First-principles data

| crystal | space group | case | theory | remark | result | observed |
|---|---|---|---|---|---|---|
| YAuGe | P63/mmc | - | DFT (PBE) | - | average volume per atom 21.6 Å3/atom | YAuGe (P63mc): volume = 20.52 Å³/atom (diffraction) |
| Pt7Cu2AgAlO2 | R3m | - | r2SCAN+rVV10, from the Fermi surface | - | ⟨ω_p⟩ 5.29 eV | - |
| BaB2O4 | C2 | - | HSE06 hybrid DFT | - | calculated E_gap 6.48 eV | BaB2O4 (R3c): optical gap = 6.43 eV |
| InCu7O4 | C2/m | +2.4% biaxial strain in the (001) plane | optB88-vdW | doubtful | electron band mass 0.96 m_0 | - |
| Li2Cd3SiSb4 | I-42m | - | r2SCAN meta-GGA | - | ρ_calc 5.26 g/cm^3; energy above the convex hull of competing phases 54 meV atom⁻¹; cohesion energy 2.38 eV/atom | - |
| HgTaS2 | P-6m2 | - | DFT (PBE) | - | ρ_calc 7.74 g/cm^3; energy above the convex hull of competing phases -8 meV atom⁻¹; cohesion energy 4.41 eV/atom; DOS(E_F) 0.64 per eV per atom | - |
| KTaO3 | Pm-3m | -3% uniaxial strain along [001] | GW (G0W0@PBE) | - | calculated E_gap 3.25 eV | unstrained KTaO3 (Pm-3m): band gap = 3.5 eV (powder, diffuse reflectance) |
| Hf3MoN4 | P-6m2 | - | SevenNet-0 (machine-learned potential) | - | wavenumber of the lowest-lying optical phonon at the Brillouin zone centre (negative if imaginary) 60.78 cm⁻¹ | - |
| trigonal lithium hexafluorozirconate | - | - | r2SCAN+rVV10 | - | average volume per atom 10.8 Å3/atom | volume = 11.09 Å³/atom (diffraction) |
| lead(II) fluoride | Fm-3m | at 5 GPa | PET-OMAD-S (machine-learned potential) | - | K_0 95 GPa | PbF2 (fluorite, Fm-3m) at ambient pressure: bulk modulus = 61.07 GPa (300 K, adiabatic, from single-crystal elastic constants, ultrasonic pulse) |
| Hg2Zn2S3Se | P3m1 | - | GLLB-SC | - | directionally averaged hole effective mass (harmonic mean) 0.260 m_0 | - |
| NaFe4S4 | Cmmm | - | r2SCAN+rVV10 | - | ρ_calc 3.55 g/cm^3; energy above the convex hull of competing phases 34 meV atom⁻¹; cohesion energy 4.31 eV/atom; DOS(E_F) 0.04 per eV per atom | - |
| KLiHgCl4 | Ama2 | - | r2SCAN+rVV10 | - | net magnetic moment μ 0.00 μ_B/atom | - |
| WPo3O9 | R-3 | - | r2SCAN+rVV10 | - | net magnetic moment μ 0.00 μ_B/atom | - |
| BiSbSe3 | - | sheet, +4% biaxial strain in its plane | HSE06 hybrid DFT | doubtful | electron affinity (EA) 5.39 eV | - |
| ZnBe2S3 | Imm2 | - | r2SCAN meta-GGA | - | net magnetic moment μ 0.00 μ_B/atom | - |